At the GGA-PBE level, Bi substituting for Cd in MgCdTe2 in P4/mmm (1 in 8) shows a N(E) within ~0.4 eV of EF of 0.118 states/eV per atom.
At the r2SCAN+U level, FeZn₂O₄ in #15 shows a largest site-resolved magnetic moment of 3.36 Bohr magnetons, a net magnetization of 0.00 T and an energy advantage of parallel spin alignment over the best alternative arrangement of -17 meV per magnetic atom.
At the LDA level, a nanosheet of Bi₂MnTe₄ in #166 (number of layers: 1) shows a cleavage energy Ecl of 0.33 J m⁻².
According to PET-MAD-S 1.6 (machine-learned potential), Sn₂AgPd₂Au in #164 has an E_f of -0.22 eV atom⁻¹.
According to r2SCAN+rVV10, SnTh₂Te in #225 has a largest site-resolved magnetic moment of 0.34 Bohr magnetons, a net magnetization of 0.14 T, an abs(P(EF)) of 5 % and an energy advantage of parallel spin alignment over the best alternative arrangement of 9 meV per magnetic atom.
According to r²SCAN, LiAlSiI6Br2 in P213 has a total magnetic moment per atom of 0.00 Bohr magnetons per atom.
According to r²SCAN, MoNbCsO₆ in #9 has an E_f of -2.54 eV atom⁻¹.
According to r²SCAN, CeSiO₄ in #141 has a r2SCAN-BTE orientationally averaged lattice thermal conductivity at 300 K in the isotopically pure limit of 11.19 W/mK and a Γ_4ph/Γ_total of heat-carrying phonons at 300 K (r2SCAN, BTE) of 5 %.
At the r²SCAN level, TaLuRa₂O₆ in #225 shows a calculated density of 9.88 g cm⁻³, an energy relative to competing phases of -96 meV/atom and an energy of cohesion of 6.64 eV atom⁻¹.
According to r²SCAN, Fe2Si2O7 in C2/m has an E_f of -2.35 eV atom⁻¹.
According to r²SCAN, Ta₂Bi₂SrO₉ in #139 has a mean atomic volume of 13.4 A^3/atom. Experimentally, it has a volume of 13.85 Å³/atom (diffraction).
According to GGA-PBEsol, NbP in #109 has a mean atomic volume of 15.5 A^3/atom.